At the r²SCAN level, ScHfAs2 [I41/amd] shows an elastic constant C11 of 272 GPa, an elastic constant C12 of 35.7 GPa, an elastic constant C13 of 35.8 GPa, an elastic constant C33 of 258 GPa, an elastic constant C44 of 49.9 GPa and an elastic constant C66 of 52.6 GPa.

At the r²SCAN level, ScZr₃ [#59] shows a Vzz(Sc) of 1.96 ×10²¹ V/m², an EFG asymmetry parameter η at the Sc site of 0.18, a magnitude of the Sc quadrupole coupling constant of 10.4 MHz and a frequency of the uppermost Sc NQR line of 2.23 MHz.

At the HSE06 level, brownmillerite Ca₂Co₂O₅ [#57] shows a calculated spin-resolved band gap (one channel) of 3.64 eV.

At the r²SCAN level, La₂CoSi₃ [#191] shows a shear modulus G of 67.4 GPa, a Young's modulus (Y) of 160 GPa, a Poisson ratio of 0.19, a calculated density of 5.53 g/cm3, a bulk modulus B of 84.1 GPa and a universal anisotropic index of 0.12.

According to PET-OMAD-S (machine-learned potential), HfAuAg [P4/nmm] has a lowest zone-centre optic mode frequency (negative when imaginary) of 74.01 cm-1.

At the vdW-DF2 level, B₂NP [#115] (biaxial ε∥ = -1.2%, (110) plane) shows a calculated E_gap of 1.72 eV.

Experiment gives EuNiGe3 (I4mm) a saturation moment per atom of 1.4 μB (BaNiSn3-type tetragonal, single crystal, in a saturating field, 1.8 K, single-crystal magnetisation). According to GGA-PBEsol, EuNiGe₃ [#107] has a net magnetization of 1.34 μB/atom.

At the r²SCAN level, YZr₃C₂S₂ [#156] shows an average Bader volume of Y of 14.1 Å3, an average Bader volume of Zr of 12.8 Å3, an average Bader volume of C of 16.2 Å3 and an average Bader volume of S of 22.6 Å3.

At the r²SCAN level, Ga₆As₃Sb₂Bi [#12] (in the Sc₆As₃Sb₂Bi lattice) shows a DOS near EF (about ±0.4 eV) of 0.475 states/eV per atom.

According to r²SCAN, Ca₃Ge₂As₄ [#14] has an electron effective mass of 0.60 m₀.

According to r2SCAN+rVV10, a Ta(110) coating on ZnGa₂O₄(001) (remark: this method failed its lab check) has a work of separation (WoS) of 2.12 J m⁻², an interfacial work of adhesion (bounded above by 2γ of the metal) of 2.12 J m⁻² and a Young contact angle θY of 105 °.

At the GGA-PBEsol level, AgCuAl₂S₄ [#121] shows an elastic tensor component C13 of 71.25 GPa, an elastic tensor component C33 of 104.5 GPa, an elastic tensor component C44 of 34.86 GPa, a ν (Hill average) of 0.356, a speed of sound (longitudinal, polycrystalline) of 5.623 km/s and a vt (polycrystal) of 2.662 km/s.

At the r²SCAN level, PbBi₂MgO₆ [#146] shows an E_above_hull of 32 meV per atom, a cohesive energy per atom of 4.12 eV/atom, a calculated density of 8.77 g/cm3 and a heat of formation with spin-orbit effects included of -1.390 eV/atom.

At the r²SCAN level, a MnNi₄(110) slab [#87] (terminated by a half layer of Ni, with Ni, Ni and Ni beneath) shows a work function of 4.46 eV.

According to TASK, Ca4SnN4 [P-1] has an electron effective mass of 0.39 m₀.

At the r²SCAN level, ordered Mg₀.₅Hg₀.₅O [#166] (600 K) shows a median mean free path of heat-carrying phonons of 17 nm, a median velocity of the phonons responsible for heat conduction of 3.9 km/s and a median lifetime of heat-carrying phonons of 5.7 ps.

At the rev-vdW-DF2 level, Fe₂BiNbO₆ [#146] shows a volume per atom of 12.0 Å³ per atom.

At the r2SCAN with HSE06 band edges level, a Zn monovacancy (VZn) in Sr₃ZnPtO₆ [#167] (at the chemical potential limit most favorable to the defect) (remark: further charges may be stable) shows a defect formation energy at the valence band maximum (q = -1) of 2.64 eV and a defect formation energy at the valence band maximum (q = -2) of 4.06 eV.

According to r2SCAN+rVV10, K₃Bi₂ScS₆ [#12] has an E(VB) − E(VB−1) of 0.40 eV.

As measured, SnSb4Te7 (P-3m1) has a = 4.295, c = 23.973 Å. At the r2SCAN+rVV10 level, SnSb₄Te₇ [#164] shows an a-axis length of 4.316 angstrom, a c lattice constant of 24.22 angstrom, a calculated density of 6.370 g/cm3 and a mean nearest-neighbor separation of 3.049 angstrom.

According to PET-OMat-S (machine-learned potential), V₅Mo [#12] (remark: without LO-TO splitting) has a highest optical phonon frequency at Γ of 252 cm-1.

According to r²SCAN, LaNiSb [P-6m2] has a mean Bader charge on lanthanum atoms of 1.54 e, a mean Bader charge on nickel atoms of -0.58 e and a mean Bader charge on antimony atoms of -0.97 e.

At the r2SCAN+U level, Ba₄Y₂Fe₂O₁₁ [#26] shows an E_above_hull of 12 meV per atom and a calculated density of 5.65 g/cm3.

At the r²SCAN level, Sr₂IrPt₃Sn₄ [#115] shows a CIELAB lightness of 82, a CIELAB a* (+ red, − green) of -2, a b* coordinate in CIELAB colour space of 15 and a chroma C* of 15.